compound; space group; case; theory; result; experimental value
TiIrSi (titanium iridium silicide); Pnma; -; PBEsol+DMFT; electronic heat capacity coefficient 6.780 mJ/(mol K²); -
ordered Mg₀.₅Zn₀.₅Se; P4̄m2; -; r²SCAN+rVV10; "S_vib(50 K) 9.0 J/(mol K); S_vib(100 K) 24.6 J/(mol K); S_vib(200 K) 50.4 J/(mol K); S_vib(298 K) 68.4 J/(mol K); S_vib(600 K) 102.0 J/(mol K); S_vib(1000 K) 127.2 J/(mol K)"; -
NiPt6Cu5; P2/m; -; r²SCAN; "E_hull 26 meV/atom; cohesive energy per atom 5.00 eV per atom; N(E_F) 0.66 per eV per atom; band-structure Sommerfeld coefficient γ_band 18.7 mJ/(mol K²); calculated density 15.95 g cm⁻³; ΔH_f (incl. SOC) -0.136 eV per atom"; -
AgCuAl₂S₄ (silver copper aluminum sulfide); I4̄2m; -; r²SCAN; "S_vib(50 K) 29.6 J/(mol K); S_vib(100 K) 77.6 J/(mol K); S_vib(200 K) 164.0 J/(mol K); S_vib(298 K) 229.6 J/(mol K); S_vib(600 K) 359.2 J/(mol K); S_vib(1000 K) 458.4 J/(mol K)"; -
CoNi2Pt3Al6; Pm; on the lattice of CoNi2Cu3Al6; PBEsol+DMFT; electronic heat capacity coefficient 17.58 mJ/(mol K²); -
AgMnF₄ (silver manganese fluoride); P2₁/c; -; r²SCAN+U; "S_vib(50 K) 24.6 J/(mol K); S_vib(100 K) 62.4 J/(mol K); S_vib(200 K) 127.2 J/(mol K); S_vib(298 K) 175.8 J/(mol K); S_vib(600 K) 272.4 J/(mol K); S_vib(1000 K) 346.8 J/(mol K)"; -
intermetallic Y₈Cu; P6̄2m; -; r²SCAN; "E_hull 21 meV/atom; cohesive energy per atom 4.13 eV per atom; N(E_F) 0.51 per eV per atom; band-structure Sommerfeld coefficient γ_band 10.71 mJ/(mol K²); calculated density 4.69 g cm⁻³"; -
ordered Ni₃Sn₀.₇₅Si₀.₂₅; P4/mmm; -; r²SCAN; "E_hull 13 meV/atom; cohesive energy per atom 4.59 eV per atom; N(E_F) 0.39 per eV per atom; band-structure Sommerfeld coefficient γ_band 3.68 mJ/(mol K²); calculated density 9.41 g cm⁻³; ΔH_f (incl. SOC) -0.197 eV per atom"; -
CoNi2Pd; P4/mmm; -; PBEsol+DMFT; electronic heat capacity coefficient 99.96 mJ/(mol K²); -
intermetallic NbPt; Pmma; -; PBEsol+DMFT; electronic heat capacity coefficient 4.246 mJ/(mol K²); -
YCoTeO₆; P3̄1c; -; r²SCAN+U; "S_vib(50 K) 7.2 J/(mol K); S_vib(100 K) 30.6 J/(mol K); S_vib(200 K) 89.1 J/(mol K); S_vib(298 K) 144.9 J/(mol K); S_vib(600 K) 274.5 J/(mol K); S_vib(1000 K) 382.5 J/(mol K)"; -
intermetallic BaPd₃Zn₉; C2/m; -; r²SCAN; "E_hull 100 meV/atom; cohesive energy per atom 2.44 eV per atom; N(E_F) 0.40 per eV per atom; band-structure Sommerfeld coefficient γ_band 12.2 mJ/(mol K²); calculated density 7.96 g cm⁻³"; -
LaFe₂C₂ (lanthanum iron carbide); I4/mmm; -; PBEsol+DMFT; electronic heat capacity coefficient 8.860 mJ/(mol K²); -
SrNiTeO₆; P312; -; r²SCAN+U; "S_vib(50 K) 10.8 J/(mol K); S_vib(100 K) 39.6 J/(mol K); S_vib(200 K) 101.7 J/(mol K); S_vib(298 K) 158.4 J/(mol K); S_vib(600 K) 288.9 J/(mol K); S_vib(1000 K) 396.9 J/(mol K)"; -
ordered In₀.₈Al₀.₂Sb; I4̄m2; -; r²SCAN; "lowest ω_opt(Γ) (< 0 if imaginary) 36.31 cm⁻¹; linear CTE α_avg (300 K) 4.796 ppm/K; average Grüneisen parameter at 300 K 0.566; C_P(T = 300 K) 47.92 J/(mol K); third-law entropy at 298.15 K 84.16 J/(mol K)"; -
intermetallic HfNi₈; I4/mmm; -; PBEsol+DMFT; electronic heat capacity coefficient 65.367 mJ/(mol K²); -
intermetallic FePt; C2/m; -; r²SCAN; "E_hull 63 meV/atom; cohesive energy per atom 5.45 eV per atom; N(E_F) 0.65 per eV per atom; band-structure Sommerfeld coefficient γ_band 3.08 mJ/(mol K²); calculated density 14.89 g cm⁻³; ΔH_f (incl. SOC) -0.264 eV per atom"; "FePt (P4/mmm): formation enthalpy = -45.9 kJ/mol, or -0.238 eV per atom; FePt (tetraferroplatinum, tetragonal, P4/mmm): density = 15.16 g/cm³"
intermetallic Ni₂PtSn; P4/mmm; -; r²SCAN; "E_hull 41 meV/atom; cohesive energy per atom 4.82 eV per atom; N(E_F) 0.36 per eV per atom; band-structure Sommerfeld coefficient γ_band 3.40 mJ/(mol K²); calculated density 12.91 g cm⁻³; ΔH_f (incl. SOC) -0.251 eV per atom"; -
intermetallic Mg₂Zn₂Ga₇; C2/m; -; r²SCAN; "E_hull 115 meV/atom; cohesive energy per atom 2.36 eV per atom; N(E_F) 0.30 per eV per atom; band-structure Sommerfeld coefficient γ_band 7.8 mJ/(mol K²); calculated density 5.55 g cm⁻³"; -
BiGa26N27; Fm-3m; -; r²SCAN, harmonic; "r2SCAN ratio of the top to the bottom of the first phonon gap (1 if gapless) 1.04; r2SCAN ZPE 59.5 meV/atom; r2SCAN vibrational entropy at 298 K 1118 J/(mol K)"; -
intermetallic LaScAu₄In₂; R3̄m; -; r²SCAN; "E_hull 36 meV/atom; cohesive energy per atom 4.03 eV per atom; N(E_F) 0.49 per eV per atom; band-structure Sommerfeld coefficient γ_band 9.20 mJ/(mol K²); calculated density 11.64 g cm⁻³; ΔH_f (incl. SOC) -0.740 eV per atom"; -
ScCoIn5; P4/mmm; -; r²SCAN; "E_hull 2 meV/atom; cohesive energy per atom 3.20 eV per atom; N(E_F) 0.36 per eV per atom; band-structure Sommerfeld coefficient γ_band 5.95 mJ/(mol K²); calculated density 7.68 g cm⁻³"; -
Sr₅BiNi₂O₁₀ (strontium bismuth nickel oxide); I4/mmm; -; r²SCAN; "E_hull 49 meV/atom; cohesive energy per atom 4.92 eV per atom; N(E_F) 0.06 per eV per atom; band-structure Sommerfeld coefficient γ_band 2.7 mJ/(mol K²); calculated density 6.23 g cm⁻³; ΔH_f (incl. SOC) -2.177 eV per atom"; -
intermetallic Nb₂Co₇; C2/m; -; PBEsol+DMFT; electronic heat capacity coefficient 61.695 mJ/(mol K²); -